How well do first-principles methods describe LaCuSb2 (P4/nmm)?

### Band gap
| source | value | notes |
|---|---|---|
| LDA | 0.00 eV | calculated |
| PBE | 0.00 eV | calculated |
| PBEsol | 0.00 eV | calculated |
| BEEF-vdW | 0.00 eV | calculated |
| r2SCAN | 0.00 eV | calculated |
| BLYP | 0.00 eV | calculated |
| HSE06 | 0.00 eV | calculated |
| r2SCAN+SOC | 0.00 eV | calculated |
| r2SCAN+rVV10 | 0.00 eV | calculated |
| PBE+D3 | 0.00 eV | calculated |
| experiment | 0 eV | a metal, no gap |

### Debye temperature
| source | value | notes |
|---|---|---|
| PBEsol | 245.3 K | calculated |
| experiment | 231 K | with a measured composition of LaCu₀.₉₇Sb₂, from the low-temperature heat capacity, on a single crystal |

### Lattice constant c
| source | value | notes |
|---|---|---|
| PBEsol | 10.19 Å | calculated |
| PBE | 10.39 Å | calculated |
| r2SCAN | 10.59 Å | calculated |
| experiment | 10.373 Å | 295 K, powder XRD with Si standard |

### Superconducting temperature
| source | value | notes |
|---|---|---|
| r2SCAN, by Allen and Dynes formula | 0.89 K | calculated |
| isotropic Eliashberg theory in r2SCAN | 1.2 K | calculated |
| r2SCAN, by McMillan's formula | 0.87 K | calculated |
| PBEsol with spin–orbit coupling | 0 K | calculated |
| r2SCAN | 0.72 K | calculated |
| anisotropic Eliashberg theory in r2SCAN | 2 K | calculated |
| isotropic Eliashberg theory in PBEsol | 0.2 K | calculated |
| anisotropic Eliashberg theory in PBEsol | 0.6 K | calculated |
| experiment | 1 K | by resistivity, magnetisation and heat capacity, on a single crystal |

### Lattice constant a
| source | value | notes |
|---|---|---|
| PBE | 4.404 Å | calculated |
| r2SCAN | 4.36 Å | calculated |
| PBEsol | 4.342 Å | calculated |
| experiment | 4.367 Å | 295 K, powder XRD with Si standard |